Computed values

SrSn2As2 (space group C2/m, no. 12); PET-OMAD-S (machine-learned potential); cell volume per atom: 27.1 Å3/atom [measured: SrSn2As2 (R3m): volume = 27.27 Å³/atom (diffraction)]
La3Fe (space group Cmcm); r²SCAN; cell volume per atom: 31.4 Å3/atom
La2Pd4AgSi3 (space group P-4m2, no. 115); r²SCAN; cell volume per atom: 19.0 Å3/atom
orthorhombic SiSe2 (space group Ibam); optB88-vdW; cell volume per atom: 28.3 Å3/atom [measured: volume = 28.28 Å³/atom (diffraction)]
KNaLiVTe4 (space group I-4, no. 82); r2SCAN+SOC; cell volume per atom: 34.6 Å3/atom
InGa3Al4N8 (space group P3m1); HSE06; cell volume per atom: 11.4 Å3/atom
Ti3TaN4 (space group Pm-3m, no. 221); r²SCAN; cell volume per atom: 9.8 Å3/atom
Mg2TiZn6 (space group P6/mmm, no. 191); r2SCAN+D3(BJ)-ATM; cell volume per atom: 15.5 Å3/atom
SrAgAu (space group C2/m); r²SCAN; cell volume per atom: 25.0 Å3/atom
GaIrSe3 (space group R3m); r2SCAN+rVV10; cell volume per atom: 21.9 Å3/atom
MgSn5 (space group P-62m, no. 189), +1.5% axial strain in the [0001] direction; PBEsol; cell volume per atom: 25.5 Å3/atom
K7NbAs4 (space group Pmn21); r2SCAN+rVV10; cell volume per atom: 31.7 Å3/atom [measured: volume = 32.32 Å³/atom (diffraction)]
PrAuIn (space group P-62m, no. 189); r²SCAN; cell volume per atom: 24.7 Å3/atom [measured: volume = 23.93 Å³/atom (diffraction)]
Sr2CdZnO2Te2 (space group P3m1, no. 156); MACE-MPA-0 (machine-learned potential); cell volume per atom: 25.4 Å3/atom
RbZn2VMoO8 (space group P21/c); r²SCAN; cell volume per atom: 18.2 Å3/atom
Sr5CaSb4 (space group C2/m, no. 12); r2SCAN+rVV10; cell volume per atom: 37.8 Å3/atom
HgIn4As4Te (space group R3m, no. 160); r²SCAN; cell volume per atom: 29.8 Å3/atom
In2SnS (space group I-42d, no. 122); PET-OMAD-S+D3(BJ) (machine-learned potential); cell volume per atom: 29.5 Å3/atom
Hf6CNO (space group P312); rev-vdW-DF2; cell volume per atom: 15.4 Å3/atom
ZnInMoO4 (space group Imma, no. 74); r2SCAN+U; cell volume per atom: 12.4 Å3/atom
Ta3MoSiP3 (space group Amm2, no. 38); r2SCAN+D3(BJ)-ATM; cell volume per atom: 15.5 Å3/atom
hexagonal niobium diboride; vdW-DF3-opt2; cell volume per atom: 9.2 Å3/atom
BaCa2LaAu (space group P4/mmm, no. 123); r2SCAN+rVV10; cell volume per atom: 40.9 Å3/atom
BaGeV2O8 (space group P-3, no. 147); r²SCAN; cell volume per atom: 14.2 Å3/atom